{"compound": "PaO2Cl", "space_group": "P63/mmc, No. 194", "method": "r2SCAN", "electronic contribution to the dielectric constant from r2SCAN": 5.32}
{"compound": "InVO4-V", "method": "r2SCAN", "volume per atom [Å³/atom]": 11.0, "expt.": "InVO4 (Cmcm): volume 13.53 Å³/atom (diffraction)"}
{"compound": "CsCl-type ScIr", "method": "r2SCAN", "plasma energy ħω_p (r2SCAN) [eV]": 3.55, "line resistivity at 8 nm linewidth and 300 K (square cross-section, r2SCAN) [uOhm cm]": 26.9, "resistivity due to phonon scattering at 77 K, calculated with Ziman's formula [uOhm cm]": 0.49, "temperature coefficient of the phonon-limited resistivity at 300 K in r2SCAN [% per K]": 0.37, "Drude relaxation time at 300 K (r2SCAN) [fs]": 126.5, "ρ_max/ρ_min over crystal directions in r2SCAN": 1}
{"compound": "potassium manganese oxide (KMnO2)", "space_group": "Pmc21, No. 26", "system": "double counting: following, kelvin: 600", "method": "PBEsol+DMFT at 600 K, paramagnetic", "PM-state E_gap (DMFT) [eV]": 2.4, "largest screened local moment along one axis from paramagnetic DMFT [Bohr magnetons]": 3.9, "largest equal-time local moment ⟨m_z²⟩^(1/2) from dynamical mean-field theory (DMFT) [Bohr magnetons]": 4.00}
{"compound": "B3 ZnO", "system": "at 3 GPa", "method": "PBEsol", "electron effective mass m* [mₑ]": 0.12, "expt.": "ZnO (phase not stated) at ambient pressure: electron mass 0.24 m_e (single crystal, bare mass, magnetic field perpendicular to c, cyclotron resonance)"}
{"compound": "Zr2S3Te", "space_group": "C2", "method": "PBEsol", "electron effective mass m* [mₑ]": 0.96}
{"compound": "fluorite-type CoSi2", "system": "neutral vacant Si site, 24-atom cell", "method": "LDA", "near-Fermi-level density of states (DOS, window half-width ≈ 0.4 eV) [states/eV per atom]": 0.453}
{"compound": "7 µm thick silicon (doping level 6E14/cm³) containing tellurium impurities", "method": "PBE plus HSE06's difference at one k-point, with HSE06 band edges", "first defect level above the valence band maximum [eV]": 0.643, "EC − ET of the last level [eV]": 0.210}
{"compound": "LiGa3", "space_group": "Pm-3m", "method": "isotropic Eliashberg theory in PBEsol", "Tc (isotropic Migdal–Eliashberg) [K]": 3.4}
{"compound": "PbReO4Cl", "space_group": "P3m1, No. 156", "method": "r2SCAN", "volume per atom [Å³/atom]": 18.0, "expt.": "PbReO4Cl (Pmn21): volume 17.10 Å³/atom (173 K, diffraction)"}
{"compound": "copper silver iodide (Cu3AgI4)", "space_group": "P-43m, No. 215", "method": "HSE06", "remark": "doubtful: it includes the strain energy of another functional's geometry", "alloy formation enthalpy from the F-43m parent compounds CuI and AgI [meV atom⁻¹]": 8.721}
{"compound": "lanthanum copper cadmium arsenide (LaCuCdAs2)", "space_group": "P3m1, No. 156", "method": "HSE06", "volume per atom [Å³/atom]": 23.3}
{"compound": "Cu2BeO3", "space_group": "Cmc21", "method": "r2SCAN", "volume per atom [Å³/atom]": 9.5}
{"compound": "avogadrite (KBF4)", "space_group": "Pnma", "method": "r2SCAN+rVV10", "static dielectric constant κ": 4.9}
{"compound": "AgAlSi2As4", "space_group": "I-4, No. 82", "method": "r2SCAN+rVV10", "total magnetic moment per atom [Bohr magnetons per atom]": 0.00}
{"compound": "RuOs9 intermetallic", "space_group": "R3m, No. 160", "method": "r2SCAN", "G-modulus [GPa]": 262, "E-modulus [GPa]": 651}